Computed values

Br5RbSn2 (101) in I4/mcm, outermost layer half a layer of Br, subsurface Br and Sn by r2SCAN+rVV10 => surface energy per unit area 0.22 J/m²
BeCd3S4 in Pmn21 by Meep, on r2SCAN+rVV10 with the gap of HSE06 => flat-lens zone efficiency η under 633 nm illumination 50.4 %
AsGeTe3 in P21/m by r2SCAN+rVV10 => bare conduction-electron plasma energy E_p 2.81 eV, lowest unscreened intraband plasma energy over electric-field directions 1.79 eV, position of the lowest plasmon resonance 17.35 eV, percentage of solar radiation absorbed by an opaque slab 45 %, luminous transmittance T_lum for a 10 nm thin film 14 %, energy width ΔE of the hyperbolic window 0.00 eV
CuO3Y in Pnma by r2SCAN+U => largest atom-resolved magnetic moment 0.85 μB, magnetization 0.00 T
Al(111) on ScB2(10−11) (aluminium diboride structure) by r2SCAN+rVV10 => W_sep 2.31 J/m², interfacial work of adhesion (bounded above by 2γ of the metal) 2.06 J/m², contact angle (CA) 0 degrees, interface spacing 1.98 Å
Cu6Se8TaV in P-4m2 by r²SCAN => hole eff. mass (ab plane) 0.82 m_e, c-axis hole effective mass 0.76 m_e
La2PS in P4/mmm, (100) surface, ending in half a plane of LaP over LaS by r2SCAN+rVV10 => workfunction 2.68 eV
B3O9Ra3Y in R-3 by r²SCAN => ΔH_f -3.09 eV per atom
HfPd in Cmcm by HSE06 (remark: doubtful: it includes the strain energy of another functional's geometry) => ΔH_f -0.79 eV per atom [experiment: formation enthalpy -134.8 kJ/mol (high-temperature mixing calorimetry at 1400 K)]
As4IrNi3Sr2 in P-4m2 by r²SCAN => size of the spin moment per iridium atom with spin-orbit interaction included 0.23 μB
Cu(110)/TiCoSb(110) junction by r2SCAN+rVV10 => minimum atom–atom distance between film and substrate 2.40 Å, dipole-induced potential shift at the interface 0.44 eV
FK2O3P (101) in Pnma, outermost layer F, subsurface F, from the bulk band edges by r²SCAN => surface EA 0.94 eV
CuGeHf in Pnma by r²SCAN => ε″ (interband, 3 eV) 14, ε″ (interband, 5 eV) 12
UO2(H2PO2)2·H2O in P21/c by r2SCAN+rVV10 shifted to the HSE06 gap => refractive index (589 nm, 16° from c) 1.65, n_b(589 nm) 1.72, refractive index at 589 nm for light polarized at 50° to a 1.75
Ag2Cs2PaTe4 in C2/m, temperature: 300 K by r2SCAN+rVV10 => frequency at which the normalised accumulated lattice thermal conductivity reaches 50% 22 cm⁻¹, frequency at which the normalised accumulated lattice thermal conductivity reaches 90% 62 cm⁻¹
Cu2TiAl in Fm-3m by r²SCAN => colour parameter L* 68, a* coordinate in CIELAB color space 6, b* 4, chroma C* 7
Ag2In2Zn in C2/c by r²SCAN => mean atomic volume 19.7 Å³ per atom
BiP2S6Tl in P21, temperature: 300 K by r²SCAN => median mean free path (MFP) of heat-conducting phonons 19 nm, median speed of heat-carrying phonons 1.3 km s⁻¹, median τ of heat-carrying phonons 12 ps
Au6BiIn2Sb3 in Pm by PBEsol => N(E) within ~0.4 eV of E_F 0.362 states/eV per atom, mixing enthalpy with respect to Cmcm Au3InBi2 and Cmcm Au3InSb2 -1.034 meV/atom
IrP2Ti6 in P-62m by r²SCAN => EFG V_zz (P) 0.80 ×10²¹ V/m², P quadrupolar asymmetry parameter η_Q 0.18
CaCs3F9Hg2 in P-3m1 by r²SCAN => mean Bader basin volume V_Bader of Cs 33.2 Å³, mean Bader basin volume V_Bader of Ca 11.4 Å³, mean Bader basin volume V_Bader of Hg 17.6 Å³, mean Bader basin volume V_Bader of F 15.4 Å³
PtRh2Zn3 in P4/mmm by r²SCAN => colour parameter L* 79, a* coordinate in CIELAB color space -1, b* 2, chroma C* 2
Ti2NbSe4 in C2/m by r²SCAN => ΔH_f -1.19 eV per atom
AsPtY in P63/mmc by r²SCAN => λ_ep 0.32, partial λ of the lowest three phonon branches relative to λ_tot 27 %, superconducting transition temperature 0.00 K, superconducting critical temperature T_c (anisotropic calculation) 0.00 K, electronic heat capacity coefficient renormalised by electron-phonon coupling 2.2 mJ/(K² mol of formula units), density of states at the Fermi level for both spins 0.24 per eV per atom
SrSO4 in P21/c by r²SCAN => energy above the convex hull 0.0 meV/atom, energy of cohesion 5.11 eV per atom, calculated density 3.82 g/cm3 [experiment: SrSO4 (celestine, Pnma): density 3.98 g/cm³]
AlCaLiSi2 in I-4m2 by r²SCAN => ħω_p 2.97 eV, r.m.s. Fermi speed 5.04 ×10⁵ m/s, product of resistivity and mean free path 30.6 ×10⁻¹⁶ Ω m², smallest principal plasma frequency 2.94 eV, plasma frequency along the direction where it is highest 3.04 eV, resistivity scaling figure of merit ρλ for the best axis 30.0 ×10⁻¹⁶ Ω m²
S4SnY2 in C2/m by r2SCAN+rVV10 => EFG V_zz (Y) 3.15 ×10²¹ V/m², Y quadrupolar asymmetry parameter η_Q 0.51, EFG V_zz (Sn) -4.74 ×10²¹ V/m², Sn quadrupolar asymmetry parameter η_Q 0.04
NiRh2O6 in P-31m by r2SCAN+U => theoretical energy gap for the semiconducting spin direction 2.33 eV
F4GeIn2 in I4/mmm by r2SCAN+rVV10 => Debye temperature derived from elastic moduli 243.7 K
F5KLiRh in C2/c by r²SCAN (remark: has imaginary modes; without LO-TO splitting) => ω_max(Γ) 597 cm⁻¹
ThN(111)/PbO(100) junction by r2SCAN+rVV10 => minimum atom–atom distance between film and substrate 2.35 Å, dipole-induced potential shift at the interface 0.951 eV
Na2PdS2 in Cmc21, gap: HSE06, wavelength: 193, period: 100, width: 30, height: 150 by Meep, on PBEsol with the gap of HSE06 => 193 nm extinction ratio as a wire-grid polarizer 27.2 dB, pass-axis transmittance of the wire grid at 193 nm 28 %